How well do first-principles methods describe yttrium iron garnet (Y3Fe5O12)?

Transverse speed of sound
- calculated, r2SCAN+D4: 3.81 km/s
- calculated, revPBE+D3: 3.57 km/s
- calculated, revPBE: 3.55 km/s
- calculated, RPBE: 3.54 km/s
- calculated, DFT (PBE): 3.58 km/s
- calculated, DFT (PBEsol): 3.58 km/s
- calculated, BLYP: 3.6 km/s
- calculated, r2SCAN+U: 3.85 km/s
- calculated, PBE+U: 3.68 km/s
- calculated, DFT-LDA: 3.6 km/s
- calculated, r2SCAN+rVV10: 3.8 km/s
- calculated, PBE+D3: 3.58 km/s
- calculated, r2SCAN meta-GGA: 3.8 km/s
- calculated, r2SCAN+D3: 3.81 km/s
- measured: 3.886 km/s (garnet, 293 K, Hill average of single-crystal elastic constants, ultrasonic pulse)
- measured: 3.87 km/s (garnet, single crystal)

Debye temperature
- calculated, r2SCAN meta-GGA: 556 K
- calculated, PBE0: 569 K
- calculated, revPBE: 512 K
- calculated, r2SCAN+U: 561 K
- calculated, PBE+U: 532 K
- calculated, DFT (PBEsol): 529 K
- calculated, r2SCAN0: 587 K
- calculated, r2SCAN+rVV10: 557 K
- calculated, r2SCANh: 570 K
- calculated, HSE06 hybrid DFT: 569 K
- calculated, DFT-LDA: 539 K
- calculated, r2SCAN+D4: 558 K
- calculated, DFT (PBE): 520 K
- calculated, HSEsol: 576 K
- measured: 472 K (garnet, powder, Fe at tetrahedral 24d site, from recoil-free fraction, Mössbauer absorption area)
- measured: 562 K (garnet, from elastic constants)
- measured: 510 K

Volume
- calculated, DFT (PBEsol): 11.47 Å³/atom
- calculated, DFT (PBE): 11.96 Å³/atom
- calculated, PBE0: 11.82 Å³/atom
- calculated, r2SCAN0: 11.71 Å³/atom
- calculated, BEEF-vdW: 12.16 Å³/atom
- calculated, LAK: 12.15 Å³/atom
- calculated, r2SCAN+U: 11.9 Å³/atom
- calculated, DFT-LDA: 11.04 Å³/atom
- calculated, RPBE: 12.34 Å³/atom
- calculated, rev-vdW-DF2: 11.72 Å³/atom
- calculated, vdW-DF2: 12.56 Å³/atom
- calculated, r2SCAN meta-GGA: 11.78 Å³/atom
- calculated, B3LYP: 12.12 Å³/atom
- calculated, HSE06 hybrid DFT: 11.82 Å³/atom
- measured: 11.85 Å³/atom (diffraction)
- measured: 11.79 Å³/atom (diffraction)
- measured: 11.84 Å³/atom (diffraction)